Calculated properties

Within r2SCAN+rVV10, C8H16MnN6O8 (P21/c) is found to have a N 2p electron count per atom (filled states) of 3.8, an occupied N 2p band center relative to the valence band maximum of -5.28 eV, a H 1s electron count per atom (filled states) of 0.4 and an occupied H 1s band center relative to the valence band maximum of -8.74 eV. VNi3 on AlN(000-1) was studied in r2SCAN, where its areal energy density of the interface equals 2.80 J m-2. Within r2SCAN, Ca2SiF8 (C2/m) is found to have a phonon cut-off frequency ν_max of 906 cm^-1, an ωLO,max at Γ of 906 cm^-1, a phonon band centre of 337 cm^-1, a θD (from mean phonon frequency) of 646 K, a width of the widest forbidden frequency range between phonon bands of 90 cm^-1 and a ZPE of 62.6 meV atom⁻¹. In experiments on CoAs3 (Im-3), the density is 6.79 g/cm³ (skutterudite). Within r2SCAN, skutterudite CoAs3 (Im-3) is found to have an energy above the ground-state hull of 0.0 meV atom⁻¹, an E_coh of 3.62 eV atom⁻¹ and a density of 6.83 g/cm^3. Within r2SCAN, H1 In2 Ti6 (Fm-3m) is found to have an average partial charge on titanium by Bader partitioning of 0.67 e, an average partial charge on indium by Bader partitioning of -1.58 e and an average partial charge on hydrogen by Bader partitioning of -0.89 e. Within r2SCAN, Cu1 Se7 Si1 Y3 (P63) is found to have a bulk modulus K of 60 GPa. Within HSE06, Cd1 S2 Se10 Zn11 (P1) (closely spaced impurity pair) is found to have a d_min(Cd–Cd) of 4.077 Å. As measured, CsPbI3 (Pnma) has a formation enthalpy of -538.9 kJ/mol (solution calorimetry in DMSO). γ-CsPbI3 (Pnma) was studied in SevenNet-0 (machine-learned potential), where its formation energy from the elements equals -1.2 eV atom⁻¹.